PET-OMAD-S (machine-learned potential) gives Al₂IrRh (P4/mmm) a softest optical mode frequency at q = 0 (negative if unstable) of 122.8 1/cm, a coefficient of linear expansion at 300 K averaged over the three principal axes of 8.850 ×10⁻⁶ K⁻¹, a thermodynamic Grüneisen parameter γ_th at 300 K of 1.974, a Cp (300 K) of 90.72 J/(mol K) and an entropy at 298.15 K of 105.68 J/(mol K).

DFT-LDA gives AlB2-type B₂Zr (at a pressure of 10 GPa) a softest optical mode frequency at q = 0 (negative if unstable) of 490.4 1/cm, a coefficient of linear expansion at 300 K averaged over the three principal axes of 3.772 ×10⁻⁶ K⁻¹, a linear thermal expansivity normal to the c-axis at 300 K of 3.193 ×10⁻⁶ K⁻¹, a linear thermal expansion coefficient parallel to the c axis at 300 K of 4.931 ×10⁻⁶ K⁻¹, a thermodynamic Grüneisen parameter γ_th at 300 K of 1.276 and a Cp (300 K) of 45.96 J/(mol K). Experiment gives B2Zr (P6/mmm) at ambient pressure a heat capacity of 48.24 J/(mol K) (298.15 K, adiabatic calorimetry). Experiment gives B2Zr (hexagonal, P6/mmm) at ambient pressure a linear thermal expansion coefficient of 6.88 10⁻⁶/K (ceramic), a linear thermal expansion coefficient of 6.8 10⁻⁶/K (in the basal plane, 298 to 1273 K) and a linear thermal expansion coefficient of 5.9 10⁻⁶/K (along c, 298 to 1273 K).

DFT (PBEsol) predicts that Al₂NP (R3m) has a softest optical mode frequency at q = 0 (negative if unstable) of 148.2 1/cm, a coefficient of linear expansion at 300 K averaged over the three principal axes of 5.078 ×10⁻⁶ K⁻¹, a linear thermal expansivity normal to the c-axis at 300 K of 6.658 ×10⁻⁶ K⁻¹, a thermodynamic Grüneisen parameter γ_th at 300 K of 0.805, a Cp (300 K) of 76.16 J/(mol K) and an entropy at 298.15 K of 67.28 J/(mol K).

DFT (PBEsol) gives CaMg2Bi2 (P-3m1) (at 4 GPa) a softest optical mode frequency at q = 0 (negative if unstable) of 64.49 1/cm, a coefficient of linear expansion at 300 K averaged over the three principal axes of 10.82 ×10⁻⁶ K⁻¹, a linear thermal expansivity normal to the c-axis at 300 K of 9.319 ×10⁻⁶ K⁻¹, a linear thermal expansion coefficient parallel to the c axis at 300 K of 13.83 ×10⁻⁶ K⁻¹, a thermodynamic Grüneisen parameter γ_th at 300 K of 1.214 and a Cp (300 K) of 119.40 J/(mol K).

PET-OMAD-S (machine-learned potential) predicts that defect chalcopyrite Ga₂Te₄Zn has a softest optical mode frequency at q = 0 (negative if unstable) of 57.90 1/cm, a coefficient of linear expansion at 300 K averaged over the three principal axes of 10.24 ×10⁻⁶ K⁻¹, a thermodynamic Grüneisen parameter γ_th at 300 K of 0.745, a Cp (300 K) of 169.54 J/(mol K) and an entropy at 298.15 K of 296.94 J/(mol K). In experiments on Ga2Te4Zn (phase not stated), the heat capacity is 174.8 J/(mol K) (300 K, smoothed values).

DFT (PBEsol) gives chalcopyrite CuGaS₂ a softest optical mode frequency at q = 0 (negative if unstable) of 84.50 1/cm, a coefficient of linear expansion at 300 K averaged over the three principal axes of 7.452 ×10⁻⁶ K⁻¹, a thermodynamic Grüneisen parameter γ_th at 300 K of 0.966, a Cp (300 K) of 90.12 J/(mol K) and an entropy at 298.15 K of 117.52 J/(mol K). Experiment gives CuGaS2 (I-42d) a linear thermal expansion coefficient of 8 10⁻⁶/K (chalcopyrite, 295 K, X-ray diffraction) and a heat capacity of 89.2 J/(mol K) (single crystal).

PET-OMAD-S (machine-learned potential) predicts that BiNSr₃ (Pm3̄m) has a softest optical mode frequency at q = 0 (negative if unstable) of 71.56 1/cm, a coefficient of linear expansion at 300 K averaged over the three principal axes of 17.77 ×10⁻⁶ K⁻¹, a thermodynamic Grüneisen parameter γ_th at 300 K of 1.764, a Cp (300 K) of 121.45 J/(mol K) and an entropy at 298.15 K of 204.60 J/(mol K).

DFT (PBEsol) predicts that CaCd₂Sb₂ (P3̄m1) has a softest optical mode frequency at q = 0 (negative if unstable) of 43.58 1/cm, a coefficient of linear expansion at 300 K averaged over the three principal axes of 15.76 ×10⁻⁶ K⁻¹, a linear thermal expansivity normal to the c-axis at 300 K of 13.16 ×10⁻⁶ K⁻¹, a linear thermal expansion coefficient parallel to the c axis at 300 K of 20.97 ×10⁻⁶ K⁻¹, a thermodynamic Grüneisen parameter γ_th at 300 K of 1.464 and a Cp (300 K) of 124.20 J/(mol K).

DFT (PBEsol) gives Al₃Mo₂ (I4/mmm) a softest optical mode frequency at q = 0 (negative if unstable) of 143.8 1/cm, a coefficient of linear expansion at 300 K averaged over the three principal axes of 7.747 ×10⁻⁶ K⁻¹, a thermodynamic Grüneisen parameter γ_th at 300 K of 1.426, a Cp (300 K) of 114.30 J/(mol K) and an entropy at 298.15 K of 129.10 J/(mol K).

DFT (PBEsol) predicts that β1-NiZn has a softest optical mode frequency at q = 0 (negative if unstable) of 224.7 1/cm, a coefficient of linear expansion at 300 K averaged over the three principal axes of 12.95 ×10⁻⁶ K⁻¹, a thermodynamic Grüneisen parameter γ_th at 300 K of 1.974, a Cp (300 K) of 48.08 J/(mol K) and an entropy at 298.15 K of 60.80 J/(mol K).

DFT (PBEsol) predicts that MgCdS2 (R3m) has a softest optical mode frequency at q = 0 (negative if unstable) of 57.76 1/cm, a coefficient of linear expansion at 300 K averaged over the three principal axes of 4.365 ×10⁻⁶ K⁻¹, a thermodynamic Grüneisen parameter γ_th at 300 K of 0.493, a Cp (300 K) of 90.36 J/(mol K) and an entropy at 298.15 K of 123.08 J/(mol K).

PET-OMAD-S (machine-learned potential) predicts that AlB2-type B₂Sc (at a pressure of 20 GPa) has a softest optical mode frequency at q = 0 (negative if unstable) of 481.0 1/cm, a coefficient of linear expansion at 300 K averaged over the three principal axes of 5.160 ×10⁻⁶ K⁻¹, a linear thermal expansivity normal to the c-axis at 300 K of 3.312 ×10⁻⁶ K⁻¹, a linear thermal expansion coefficient parallel to the c axis at 300 K of 8.857 ×10⁻⁶ K⁻¹, a thermodynamic Grüneisen parameter γ_th at 300 K of 1.432 and a Cp (300 K) of 44.88 J/(mol K). Measurements on B2Sc (AlB2 type, P6/mmm) at ambient pressure find a linear thermal expansion coefficient of 7.6 10⁻⁶/K (along c, 293 to 873 K, X-ray diffraction). Measurements on B2Sc (P6/mmm) at ambient pressure find a linear thermal expansion coefficient of 7.1 10⁻⁶/K (293 to 873 K, average over directions).

PET-OMAD-S (machine-learned potential) gives AlB2-type B₂Mo (at a pressure of 15 GPa) a softest optical mode frequency at q = 0 (negative if unstable) of 357.1 1/cm, a coefficient of linear expansion at 300 K averaged over the three principal axes of 8.835 ×10⁻⁶ K⁻¹, a thermodynamic Grüneisen parameter γ_th at 300 K of 2.693, a Cp (300 K) of 49.86 J/(mol K) and an entropy at 298.15 K of 43.20 J/(mol K). As measured, B2Mo (AlB2 type, P6/mmm) at ambient pressure has a linear thermal expansion coefficient of 7.7 10⁻⁶/K.

PET-OMAD-S (machine-learned potential) predicts that In2AlP3 (I-4m2) has a softest optical mode frequency at q = 0 (negative if unstable) of 63.63 1/cm, a coefficient of linear expansion at 300 K averaged over the three principal axes of 3.765 ×10⁻⁶ K⁻¹, a thermodynamic Grüneisen parameter γ_th at 300 K of 0.518, a Cp (300 K) of 132.54 J/(mol K) and an entropy at 298.15 K of 172.92 J/(mol K).

DFT (PBEsol) predicts that CuLi₂P (P6₃/mmc) has a softest optical mode frequency at q = 0 (negative if unstable) of 69.14 1/cm, a coefficient of linear expansion at 300 K averaged over the three principal axes of 16.37 ×10⁻⁶ K⁻¹, a thermodynamic Grüneisen parameter γ_th at 300 K of 1.127, a Cp (300 K) of 86.52 J/(mol K) and an entropy at 298.15 K of 92.56 J/(mol K).

DFT (PBEsol) predicts that C15 HfMo₂ has a softest optical mode frequency at q = 0 (negative if unstable) of 140.1 1/cm, a coefficient of linear expansion at 300 K averaged over the three principal axes of 5.098 ×10⁻⁶ K⁻¹, a thermodynamic Grüneisen parameter γ_th at 300 K of 1.433, a Cp (300 K) of 72.18 J/(mol K) and an entropy at 298.15 K of 99.42 J/(mol K).

DFT (PBE) gives CaF₂ (Fm3̄m) a softest optical mode frequency at q = 0 (negative if unstable) of 233.6 1/cm, a coefficient of linear expansion at 300 K averaged over the three principal axes of 20.63 ×10⁻⁶ K⁻¹, a thermodynamic Grüneisen parameter γ_th at 300 K of 1.853, a Cp (300 K) of 68.70 J/(mol K) and an entropy at 298.15 K of 72.81 J/(mol K). In the lab, CaF2 (Fm-3m) shows a linear thermal expansion coefficient of 20 10⁻⁶/K (polycrystal, 298 to 573 K, Irtran 3), a Grüneisen parameter of 1.74 (from thermal expansion, bulk modulus and specific heat, thermoelastic data), a heat capacity of 67.03 J/(mol K) (fluorite, 298 K) and a standard entropy of 68.87 J/(mol K) (fluorite, 298.15 K).

DFT (PBEsol) predicts that Heusler HfNi2Al (Fm-3m) has a softest optical mode frequency at q = 0 (negative if unstable) of 116.3 1/cm, a coefficient of linear expansion at 300 K averaged over the three principal axes of 10.47 ×10⁻⁶ K⁻¹, a thermodynamic Grüneisen parameter γ_th at 300 K of 1.889, a Cp (300 K) of 96.88 J/(mol K) and an entropy at 298.15 K of 133.36 J/(mol K).

DFT (PBEsol) gives anti-CdI2-type Ag₂O a softest optical mode frequency at q = 0 (negative if unstable) of 129.3 1/cm, a coefficient of linear expansion at 300 K averaged over the three principal axes of 17.61 ×10⁻⁶ K⁻¹, a linear thermal expansivity normal to the c-axis at 300 K of 19.93 ×10⁻⁶ K⁻¹, a linear thermal expansion coefficient parallel to the c axis at 300 K of 12.97 ×10⁻⁶ K⁻¹, a thermodynamic Grüneisen parameter γ_th at 300 K of 2.155 and a Cp (300 K) of 73.71 J/(mol K). Measurements on Ag2O (Pn-3m) find a heat capacity of 65.86 J/(mol K) (298 K).

DFT (PBEsol) gives CdZn2S3 (P3m1) a softest optical mode frequency at q = 0 (negative if unstable) of 43.17 1/cm, a coefficient of linear expansion at 300 K averaged over the three principal axes of 5.388 ×10⁻⁶ K⁻¹, a linear thermal expansivity normal to the c-axis at 300 K of 6.228 ×10⁻⁶ K⁻¹, a linear thermal expansion coefficient parallel to the c axis at 300 K of 3.709 ×10⁻⁶ K⁻¹, a thermodynamic Grüneisen parameter γ_th at 300 K of 0.637 and a Cp (300 K) of 136.98 J/(mol K).

DFT (PBEsol) predicts that full-Heusler Ni₂SnTi (at a pressure of 8 GPa) has a softest optical mode frequency at q = 0 (negative if unstable) of 135.1 1/cm, a coefficient of linear expansion at 300 K averaged over the three principal axes of 12.42 ×10⁻⁶ K⁻¹, a thermodynamic Grüneisen parameter γ_th at 300 K of 2.611, a Cp (300 K) of 98.20 J/(mol K) and an entropy at 298.15 K of 139.84 J/(mol K). In the lab, Ni2SnTi (cubic full Heusler, Fm-3m) at ambient pressure shows a linear thermal expansion coefficient of 13.3 10⁻⁶/K (295 K, dilatometry).

PET-OMAD-S (machine-learned potential) gives alpha-LiFeO2-type InLiO₂ a softest optical mode frequency at q = 0 (negative if unstable) of 137.2 1/cm, a coefficient of linear expansion at 300 K averaged over the three principal axes of 3.782 ×10⁻⁶ K⁻¹, a thermodynamic Grüneisen parameter γ_th at 300 K of 0.377, a Cp (300 K) of 82.28 J/(mol K) and an entropy at 298.15 K of 86.80 J/(mol K).

DFT (PBEsol) predicts that half-Heusler AlLiSi has a softest optical mode frequency at q = 0 (negative if unstable) of 348.1 1/cm, a coefficient of linear expansion at 300 K averaged over the three principal axes of 11.58 ×10⁻⁶ K⁻¹, a thermodynamic Grüneisen parameter γ_th at 300 K of 1.125, a Cp (300 K) of 63.78 J/(mol K) and an entropy at 298.15 K of 60.72 J/(mol K).

PET-OMAD-S (machine-learned potential) predicts that NTa (I4₁md) has a softest optical mode frequency at q = 0 (negative if unstable) of 136.3 1/cm, a coefficient of linear expansion at 300 K averaged over the three principal axes of 5.710 ×10⁻⁶ K⁻¹, a linear thermal expansivity normal to the c-axis at 300 K of 9.408 ×10⁻⁶ K⁻¹, a linear thermal expansion coefficient parallel to the c axis at 300 K of -1.685 ×10⁻⁶ K⁻¹, a thermodynamic Grüneisen parameter γ_th at 300 K of 1.768 and a Cp (300 K) of 38.96 J/(mol K). In experiments on NTa (hcp), the linear thermal expansion coefficient is 3.6 10⁻⁶/K. In experiments on NTa (phase not stated), the linear thermal expansion coefficient is 3.6 10⁻⁶/K (294 to 977 K, approximate) and the heat capacity is 41 J/(mol K).

PET-OMAD-S (machine-learned potential) gives pyrite-type CuS₂ a softest optical mode frequency at q = 0 (negative if unstable) of 101.6 1/cm, a coefficient of linear expansion at 300 K averaged over the three principal axes of 13.99 ×10⁻⁶ K⁻¹, a thermodynamic Grüneisen parameter γ_th at 300 K of 1.593, a Cp (300 K) of 69.24 J/(mol K) and an entropy at 298.15 K of 88.71 J/(mol K).

DFT (PBEsol) gives ordered Mg₀.₅Cd₀.₅Te (R3m) a softest optical mode frequency at q = 0 (negative if unstable) of 33.68 1/cm, a coefficient of linear expansion at 300 K averaged over the three principal axes of 4.768 ×10⁻⁶ K⁻¹, a thermodynamic Grüneisen parameter γ_th at 300 K of 0.472, a Cp (300 K) of 47.94 J/(mol K) and an entropy at 298.15 K of 85.76 J/(mol K).

DFT (PBEsol) gives KTe₂Y (R3̄m) a softest optical mode frequency at q = 0 (negative if unstable) of 93.02 1/cm, a coefficient of linear expansion at 300 K averaged over the three principal axes of 17.60 ×10⁻⁶ K⁻¹, a thermodynamic Grüneisen parameter γ_th at 300 K of 1.350, a Cp (300 K) of 99.48 J/(mol K) and an entropy at 298.15 K of 175.48 J/(mol K).

PET-OMAD-S (machine-learned potential) predicts that GaAl2P2As (I-4m2) has a softest optical mode frequency at q = 0 (negative if unstable) of 87.43 1/cm, a coefficient of linear expansion at 300 K averaged over the three principal axes of 3.636 ×10⁻⁶ K⁻¹, a thermodynamic Grüneisen parameter γ_th at 300 K of 0.488, a Cp (300 K) of 130.02 J/(mol K) and an entropy at 298.15 K of 154.26 J/(mol K).

PET-OMAD-S (machine-learned potential) predicts that calcite-type BO₃Sc (R3̄c) has a softest optical mode frequency at q = 0 (negative if unstable) of 185.6 1/cm, a coefficient of linear expansion at 300 K averaged over the three principal axes of 5.963 ×10⁻⁶ K⁻¹, a thermodynamic Grüneisen parameter γ_th at 300 K of 1.072, a Cp (300 K) of 80.70 J/(mol K) and an entropy at 298.15 K of 70.65 J/(mol K). Measurements on BO3Sc (R-3c) find a linear thermal expansion coefficient of 9.72 10⁻⁶/K (calcite type, along c, 298 K).

DFT (PBEsol) gives Heusler InMgNi₂ (Fm3̄m) a softest optical mode frequency at q = 0 (negative if unstable) of 138.9 1/cm, a coefficient of linear expansion at 300 K averaged over the three principal axes of 14.61 ×10⁻⁶ K⁻¹, a thermodynamic Grüneisen parameter γ_th at 300 K of 1.923, a Cp (300 K) of 97.32 J/(mol K) and an entropy at 298.15 K of 132.08 J/(mol K).

PET-OMAD-S (machine-learned potential) gives merenskyite (PdTe₂) a softest optical mode frequency at q = 0 (negative if unstable) of 70.79 1/cm, a coefficient of linear expansion at 300 K averaged over the three principal axes of 13.16 ×10⁻⁶ K⁻¹, a thermodynamic Grüneisen parameter γ_th at 300 K of 1.744, a Cp (300 K) of 74.16 J/(mol K) and an entropy at 298.15 K of 125.43 J/(mol K). Measurements on it find a linear thermal expansion coefficient of 12 10⁻⁶/K (Cd(OH)2 (C6) type, along a, 293 to 847 K, high-temperature X-ray diffraction), a heat capacity of 76.6 J/(mol K) (merenskyite, 298.15 K) and a standard entropy of 30.25 cal/(mol K) (298 K).

DFT (PBEsol) gives hcp Hf (P6₃/mmc) a softest optical mode frequency at q = 0 (negative if unstable) of 78.40 1/cm, a coefficient of linear expansion at 300 K averaged over the three principal axes of 6.464 ×10⁻⁶ K⁻¹, a thermodynamic Grüneisen parameter γ_th at 300 K of 1.155, a Cp (300 K) of 25.18 J/(mol K) and an entropy at 298.15 K of 44.96 J/(mol K). In the lab, it shows a linear thermal expansion coefficient of 5.9 10⁻⁶/K (polycrystal, 298 K, CRC Handbook value), a Grüneisen parameter of 1, a heat capacity of 26.1 J/(mol K) (α, hcp, 298 to 373 K) and a standard entropy of 44 J/(mol K) (298 K).